First-principles data

Compound	Symmetry	Case	Method	Remark	Result	expt.
monoclinic Sc6SbAs3S2	C2/m	-	r²SCAN	-	R at λ = 450 nm 37 %; R at λ = 550 nm 34 %; R at λ = 633 nm 32 %; R at λ = 650 nm 32 %	-
monoclinic LiTl(NO3)2	C2/c	-	r2SCAN + SOC	-	energy separation of the spin-split valence bands 0.00 meV; valence-band spin-splitting coefficient α 0.00 eV Å; SOC-induced conduction-band spin splitting 0.00 meV; conduction-band spin-splitting constant α 0.00 eV Å	-
LiCl3	P21/m	-	r2SCAN+rVV10	-	lithium electric field gradient (V_zz) 0.061 ×10²¹ V/m²; Li quadrupolar asymmetry parameter η_Q 0.69; Li quadrupolar coupling magnitude 0.059 MHz; highest nuclear quadrupole resonance frequency of lithium 0.032 MHz	-
orthorhombic NaIO3	Pnma	-	r²SCAN	-	V/N 14.8 A^3/atom	volume = 14.94 Å³/atom (diffraction)
tetragonal LuScCu2O2Se2	P4mm	-	GGA-PBEsol	doubtful	mean electronic dielectric constant ε_∞ 9.656; mean long-wavelength refractive index 3.107	-
orthorhombic HfTaNb6	Amm2	-	r²SCAN	-	shear modulus of elasticity 35.4 GPa; E-modulus 99.1 GPa; negative ratio of transverse to axial strain 0.40; theoretical density 10.3 g/cm3; bulk modulus of elasticity 166 GPa; universal elastic anisotropy index 0.63	-
tetragonal K2Zn2As2Br(105) slab	I4/mmm	-	r²SCAN	-	E_surf 0.35 J/m^2	-
trigonal TlCuTcF6	P312	-	r²SCAN	-	⟨q_Bader⟩(Tl) 0.94 e; ⟨q_Bader⟩(Cu) 0.93 e; ⟨q_Bader⟩(Tc) 2.34 e; ⟨q_Bader⟩(F) -0.70 e	-
tetragonal Li7VN4	P42/nmc	-	r²SCAN	-	E_f -0.91 eV per atom	-
La2RuCu3Ga4	P-4m2	-	r²SCAN	-	R at λ = 450 nm 53 %; R at λ = 550 nm 57 %; R at λ = 633 nm 61 %; R at λ = 650 nm 62 %	-
triclinic K2Ba2Fe3Ru5As4P4	P1	-	r²SCAN	-	max. atomic moment 2.72 μB; μ_0M 0.06 T; abs((N_↑ − N_↓)/(N_↑ + N_↓)) at E_F 29 %; energetic preference for ferromagnetism over the lowest-lying alternative ordering -121 meV per magnetic atom	-
trigonal Sr2H3I(10-11) slab	P-3m1	a half-occupied layer of H termination above H and Sr2I, from the bulk band edges	r²SCAN	-	surface ionization potential 4.07 eV	-
monoclinic In2Se3	Cc	-	r2SCAN+rVV10	-	specific heat c_v at 298 K 0.256 J/g·K	-
monoclinic SnGe4Si7	Cm	(010) plane strained biaxially by -1%	GGA-PBEsol	-	V/N 21.6 A^3/atom	-
tetragonal Rb2MnCl5	I4mm	-	r2SCAN + SOC	-	magnetic anisotropy constant K 0.18 MJ/m³; MCA energy 0.26 meV per magnetic atom; spin magnetisation 0.20 T	-
monoclinic ZnZrNb2O8	P2	aluminum substitutional on zinc (Al_Zn)	r2SCAN with HSE06 band edges	further charges may be stable	unpaired-electron count n_unp at a net charge of +1 0.00; unpaired-electron count n_unp at a net charge of 0 1	-